Task: estimate the DFT-LDA result for HfSi₃C₄ (P-4m2, #115).
Answer: computed band gap E_g 0.57 eV

Q: What does DD-RSH-CAM with spin-orbit coupling give for Zn₂InGaO₅ (P6₃/mmc, #194)?
A: The computed band gap E_g is 4.48 eV.
Measurements on it find a band gap of 3.16 eV (powder, diffuse reflectance).

Q: What does WC give for Rb2VBr5 (I4mm) (-1.6% uniaxial strain along [001])?
A: The computed band gap E_g is 0.00 eV.

Q: What does r2SCAN meta-GGA give for Ba₆Gd₂Te₃O₁₈ (Immm, #71)?
A: The computed band gap E_g is 4.12 eV.

Q: What does r2SCAN meta-GGA give for K₂Zn₂O₃ (C2/m, #12)?
A: The computed band gap E_g is 1.99 eV.

Task: estimate the HSE06 hybrid DFT result for YScV₂O₈ (I-4, #82).
Answer: computed band gap E_g 4.06 eV

Task: estimate the r2SCAN meta-GGA result for HoPdAl (P-62m, #189) (remark: 4f levels left out).
Answer: computed band gap E_g 0.00 eV

Q: What does r2SCAN+rVV10 give for NH4NiWSe4 (P1)?
A: The computed band gap E_g is 0.30 eV.

Task: estimate the HSE06 hybrid DFT result for BaSrS₂O₆ (R-3, #148) (at the lattice parameters of BaSrSe₂O₆).
Answer: computed band gap E_g 5.70 eV

Task: estimate the HSE06 hybrid DFT result for a random alloy of YV₀.₅Co₀.₅O₃ (Pnma, #62).
Answer: computed band gap E_g 1.97 eV

Q: What does HSE06 hybrid DFT give for Mn₃ZnS₂Te₂ (R3m, #160) (at the lattice parameters of Cd₃ZnS₂Te₂)?
A: The computed band gap E_g is 1.01 eV.

Q: What does HSE06 hybrid DFT give for Ra₂RhNbO₆ (Fm-3m, #225)?
A: The computed band gap E_g is 2.67 eV.

Task: estimate the evGW0@r2SCAN result for MgZnSe₂ (R3m, #160) (-2.4% equibiaxial strain in (0001)).
Answer: computed band gap E_g 3.41 eV

Q: What does HSE12s give for Mg₂NiAg (P4/mmm, #123)?
A: The computed band gap E_g is 0.00 eV.

Q: What does HSE06 hybrid DFT give for Ti₂NiPdGe₂ (Pm, #6)?
A: The computed band gap E_g is 0.57 eV.

Task: estimate the r2SCAN meta-GGA result for La₂RhIr₃ (R-3m, #166).
Answer: computed band gap E_g 0.00 eV